Computed values

We ran HSE06 on Na7LiS4 [Pm] and found that its volume is 20.2 Å³ per atom.
When O$_{5}$Ti$_{4}$ [I4/m] is calculated with r²SCAN+U, the volume is 10.6 Å³ per atom.
We ran PET-OMat-S (machine-learned potential) on CrRh$_{5}$ [P4/mmm] and found that its volume is 13.7 Å³ per atom.
We ran SevenNet-0+D3(BJ) (machine-learned potential) on HfSe$_{10}$Sn$_{4}$ [P-3m1] (remark: doubtful: it relaxed to a cell whose proportions differ from the given one's by over 8%) and found that its volume is 24.7 Å³ per atom.
We ran GFN1-xTB (tight binding) on wurtzite AlP [P6$_{3}$mc] (-0.8% biaxial strain in the (0001) plane) and found that its volume is 21.2 Å³ per atom.
When NaAc(CN2)2 [I422] is calculated with r2SCAN, the volume is 13.7 Å³ per atom.
We ran r²SCAN+rVV10 on Sc2TaCo [Imm2] and found that its volume is 18.0 Å³ per atom.
When AlO$_{4}$P [P2$_{1}$/c] is calculated with r2SCAN, the volume is 10.4 Å³ per atom. In the lab, AlO4P (P3221) shows a volume of 12.88 Å³/atom (298 K, diffraction).
When BaAg2ZnSi [Imm2] is calculated with r²SCAN+SOC, the volume is 22.6 Å³ per atom.
We ran r²SCAN+U+rVV10 on Nb2VO6 [P42/mnm] and found that its volume is 11.4 Å³ per atom.
When Ge$_{16}$Hf$_{15}$Sr [Cm] (no spin) is calculated with r2SCAN, the volume is 18.6 Å³ per atom.
We ran r2SCAN on CaIrMg$_{4}$ [Pmma] and found that its volume is 23.1 Å³ per atom.
We ran r2SCAN on perovskite GaO$_{3}$Y [Pnma] and found that its volume is 11.0 Å³ per atom.
When CuMoS$_{6}$Te$_{2}$ [Pca2$_{1}$] is calculated with r²SCAN+rVV10, the volume is 21.1 Å³ per atom.
When F$_{6}$HfIn$_{2}$ [C2/m] is calculated with r²SCAN+rVV10, the volume is 18.1 Å³ per atom.
When Hf2TiSe6 [C2/m] (+0.5% uniaxial strain along [010]) is calculated with r²SCAN+D3(BJ), the volume is 24.1 Å³ per atom.
We ran r2SCAN on Ba$_{3}$In$_{2}$Pd$_{4}$Zn$_{2}$ [P-3m1] and found that its volume is 26.8 Å³ per atom.
When Ba$_{3}$Ga$_{3}$Zn [C2/m] is calculated with r2SCAN, the volume is 31.8 Å³ per atom.
When LaIrBiO6 [P312] is calculated with r²SCAN+rVV10, the volume is 14.6 Å³ per atom.
We ran HSE06 on As$_{2}$BaCu$_{4}$ [Cmmm] and found that its volume is 18.9 Å³ per atom. In experiments on As2BaCu4 (R-3m), the volume is 18.09 Å³/atom (diffraction).
When CaLa$_{6}$Rh$_{4}$ [P1] is calculated with r2SCAN, the volume is 28.3 Å³ per atom.
We ran r2SCAN on Li4 Pd1 Rh1 Tl2 [P-4m2, No. 115] and found that its volume is 16.2 Å³ per atom.
We ran PET-MAD-S 1.6+D3(BJ) (machine-learned potential) on Zn2SeSF2 [P1] and found that its volume is 19.4 Å³ per atom.
When EuIO$_{6}$Zn [P312] is calculated with r2SCAN, the volume is 12.9 Å³ per atom.
When NiGa2GeO6 [C2/c] is calculated with r²SCAN+U, the volume is 10.4 Å³ per atom.
When AlB$_{3}$P$_{2}$Sb$_{2}$ [Cmm2] (at 3 GPa) is calculated with r²SCAN+SOC, the volume is 16.6 Å³ per atom.
We ran r²SCAN+rVV10 on KPS$_{4}$Zn [P2$_{1}$/m] and found that its volume is 24.1 Å³ per atom.
We ran optB86b-vdW on Pt2Ag2Zn [I4/mmm] and found that its volume is 15.6 Å³ per atom.
When orthorhombic CaZrO3 [Pnma] (-0.8% uniaxial strain along [010]) is calculated with PET-OMAD-S (machine-learned potential), the volume is 12.6 Å³ per atom. When unstrained CaZrO3 (Pnma) is measured, the volume is 12.87 Å³/atom (diffraction).
We ran LDA on Ni$_{3}$Sn$_{4}$ [C2/m] (at 15 GPa) and found that its volume is 15.4 Å³ per atom. In the lab, Ni3Sn4 (C2/m) at ambient pressure shows a volume of 17.86 Å³/atom (diffraction).
When Ir$_{2}$NiPt [I-4m2] is calculated with r²SCAN+rVV10, the volume is 13.5 Å³ per atom.
We ran r²SCAN+rVV10 on AlCaGeN$_{3}$ [Cc] and found that its volume is 12.5 Å³ per atom.